DFT results

calcium manganese oxide (Ca2Mn3O8) (space group C2/m, monoclinic) was studied in r2SCAN+U, where its valence band effective density of states Nv at 300 K equals 3.5e+20 cm⁻³, its splitting between the top valence band and the next same-spin band equals 0.04 eV and its energy separation between the spin-up and spin-down valence-band maxima equals 0.33 eV. The (100) surface of Au6In2Sn intermetallic (space group C2/m, monoclinic) (thickness t = 4.3 Å) was studied in HSE06, where its density of states within about 0.2 eV of the Fermi energy equals 0.295 states/eV per atom. sodium lithium uranium sulfide (Na2LiUS4) (space group P2/m, monoclinic) was studied in r2SCAN, where its energy above hull (E_hull) equals 20 meV/atom, its crystal binding energy relative to isolated atoms equals 4.20 eV per atom, its mass per unit volume equals 4.06 g/cm^3 and its ΔEf with SOC equals -1.588 eV per atom. Within r2SCAN+rVV10 shifted to the HSE06 gap, Rb3CaGe2Cl9 (space group P-3m1) is found to have a no(589 nm) of 2.02 and an index of refraction along c at a wavelength of 589 nm of 2.00. CuAu-type NbIr was studied in PBE+D3, where its single-crystal elastic constant C33 equals 470 GPa, its single-crystal elastic constant C44 equals 150 GPa and its single-crystal elastic constant C66 equals 53.9 GPa. Within r2SCAN and r2SCAN+rVV10, zinc beryllium telluride (ZnBeTe2) (space group Pmc2_1, orthorhombic) is found to have an index of refraction for a-polarized light of 2.676, a refractive index nb (E ∥ b) of 2.697 and an index of refraction for c-polarized light of 2.723. ScZnGa (space group P-6m2) was studied in r2SCAN, where its unscreened intraband plasma energy equals 5.14 eV, its lowest bare plasma energy over all polarisations equals 4.83 eV, its first (lowest) plasmon energy equals 7.30 eV, its plasmonic figure of merit −ε′/ε″ at 633 nm equals 0.01, its solar absorptance at zero transmittance equals 46 % and its T_lum (film thickness 10 nm) equals 33 %. Within r2SCAN, BaInGe (space group P3m1) is found to have a ρλ product along the least favorable axis of 25.9 ×10⁻¹⁶ Ω m². TaIr2Ga (space group I4/mmm) was studied in PBEsol, where its single-crystal elastic constant C13 equals 212.7 GPa, its single-crystal elastic constant C33 equals 455.8 GPa, its single-crystal elastic constant C44 equals 81.60 GPa, its polycrystalline Poisson's ratio ν (Hill average) equals 0.357, its speed of sound (longitudinal, polycrystalline) equals 4.743 km s⁻¹ and its transverse sound velocity vt of the polycrystalline aggregate equals 2.235 km s⁻¹. Within r2SCAN, calcium tin fluoride (CaSnF6) (space group Fm-3m, cubic) (at a pressure of 4 GPa) is found to have a lowest optical phonon frequency at Γ (imaginary shown as negative) of -78.66 cm^-1, a mean high-frequency relative permittivity of 1.861, a mean long-wavelength refractive index of 1.364 and an optical birefringence (extraordinary minus ordinary) of 0.000. Within r2SCAN+rVV10 with HSE06 band edges, Al_i in magnesium aluminum selenide (Mg2Al2Se5) (space group P-3m1, trigonal) (remark: further charges may be stable) is found to have a zero-phonon line (ZPL) for hole capture at q = +2 of 1.27 eV, a lattice relaxation energy for hole capture by the +2 charge state of 1.44 eV, a mean energy of the phonons coupled to hole capture by a centre of charge +2 of 24 meV, a lower bound on the HR factor for hole capture at charge +2 of 60.0 and a classical barrier ΔEb for non-radiative hole capture in the +2 charge state of 0.01 eV. Within r2SCAN, magnesium lead titanium oxide (MgPbTi2O6) (space group Pmm2, orthorhombic) is found to have an atomic volume of 12.9 Å³/atom. NaFe2(HPO4)(PO4) (space group P-1) was studied in r2SCAN+U and HSE06, where its highest longitudinal-optic (LO) polar mode frequency equals 3035 cm^-1. C16H12O2S2 (space group P2_1/c, monoclinic) was studied in r2SCAN+SOC, where its SOC-induced valence-band spin splitting equals 0.00 meV, its valence-band spin-splitting constant equals 0.00 eV Å, its SOC-induced conduction-band spin splitting equals 0.00 meV and its spin-splitting strength α in the conduction band equals 0.00 eV Å. barium holmium copper telluride (BaHoCuTe3) (space group Cmcm, orthorhombic) was studied in r2SCAN+rVV10, where its principal EFG component Vzz at the Ba site equals -2.07 ×10²¹ V/m², its EFG asymmetry parameter η at the Ba site equals 0.77, its magnitude of the Ba quadrupole coupling constant equals 11.8 MHz, its highest nuclear quadrupole resonance frequency of barium equals 6.46 MHz, its principal EFG component Vzz at the Cu site equals 0.57 ×10²¹ V/m² and its EFG asymmetry parameter η at the Cu site equals 1. copper(II) sulphide (space group C2/c, monoclinic) was studied in PBEsol, where its elastic Debye temperature θD equals 275.6 K. Within r2SCAN+rVV10, the Si3O3(PO4)2 (01-11) surface (space group P-3c1, trigonal) (remark: may be polar) is found to have a γ_surf of 1.74 J/m2. Within r2SCAN, RbYO2 (space group R-3m) (at 300 K) is found to have a lattice thermal conductivity along the a axis of 9.2 W/m-K, a lattice thermal conductivity along the b axis of 9.2 W/m-K and a κ_lat (c axis) of 4.8 W/m-K. Within HSE06, ordered W0.75Mo0.25 (space group P4/nmm, tetragonal) is found to have a density of states within about 0.2 eV of the Fermi energy of 0.367 states/eV per atom. platinum telluride (Pt3Te2) (space group Cmcm, orthorhombic) was studied in r2SCAN+rVV10, where its atomic volume equals 19.9 Å³/atom. Within r2SCAN+rVV10, N-terminated ε-Fe2N-structured Ta2N(0001) covered by Au(001) is found to have an ideal work of separation of 1.52 J/m2, an adhesion energy Wad (capped at twice the metal's surface energy) of 1.52 J/m2, an equilibrium contact angle of 85 degrees and an equilibrium interface separation deq of 1.85 angstrom. Within r2SCAN+U, NaCrHfO4 (space group Imma) is found to have a theoretical band-gap energy of 3.16 eV. P6/mmm SrPd5(10-10) on R-3c Ga2O3(10-11) was studied in r2SCAN+rVV10, where its shortest interatomic distance across the interface equals 2.18 angstrom and its interface dipole potential step ΔV equals -2.36 eV. BaCaGa4O8 (space group Imm2) was studied in r2SCAN (remark: signs depend on the cell's orientation), where its electrooptic constant r51 equals -1.33 pm/V, its electrooptic constant r13 equals -1.16 pm/V, its electrooptic constant r33 equals 1.11 pm/V, its electrooptic constant r42 equals -0.85 pm/V and its electrooptic constant r23 equals -0.81 pm/V. Within OFR2, potassium copper selenide (KCuSe) (space group Cmcm, orthorhombic) is found to have an atomic volume of 26.6 Å³/atom. In the lab, KCuSe (P63/mmc) shows a volume of 24.06 Å³/atom (diffraction). Within r2SCAN with HSE06 band edges, S vacancy in Cu3AsS4 (space group Pmn21) (site 4b at 0.25 0.66 0.37, in the growth that favours it most) (remark: further charges may be stable) is found to have a defect formation energy of the 0 charge state for EF at the valence band edge of 0.98 eV. Within r2SCAN, Ca2Pd4CuGa3 intermetallic (space group P-4m2, tetragonal) is found to have a width of the photon-energy range with hyperbolic dispersion of 0.00 eV and an average interband contribution to Im(ε) in the 800–2500 nm range of 41. Within r2SCAN, Ni11Ir (space group P-3m1) is found to have a magnetization M of 0.76 μB per atom. strontium cobalt tantalum oxide (Sr4CoTaO8) (space group Cmmm, orthorhombic) was studied in r2SCAN+U, where its highest longitudinal-optic (LO) polar mode frequency equals 761 cm^-1. IrAl5 intermetallic (space group I4/mcm, tetragonal) was studied in r2SCAN (remark: metallic, and in good metals electrons carry most of the heat), where its κe (Wiedemann–Franz, 300 K) equals 13 W/m-K, its B/G equals 2.10, its longitudinal acoustic velocity equals 5.98 km s⁻¹, its transverse sound velocity equals 3.23 km s⁻¹, its average sound velocity equals 3.60 km s⁻¹, its Debye temperature θD equals 420 K and its minimum lattice thermal conductivity equals 1.1 W/m-K. ScTc2O8Cl (space group P-3m1, trigonal) was studied in r2SCAN, where its electron effective mass in the ab plane equals 0.88 mₑ and its conduction-band effective mass along c equals 3.4 mₑ. Within r2SCAN+rVV10 shifted to the HSE06 gap, C17H14N4OS (space group P-1) is found to have a n(589 nm) at 32° from the a axis of 1.69, a n at 589 nm along the indicatrix axis 48° from the crystallographic c axis of 1.96 and a n at 589 nm along the indicatrix axis 42° from the crystallographic c axis of 2.26.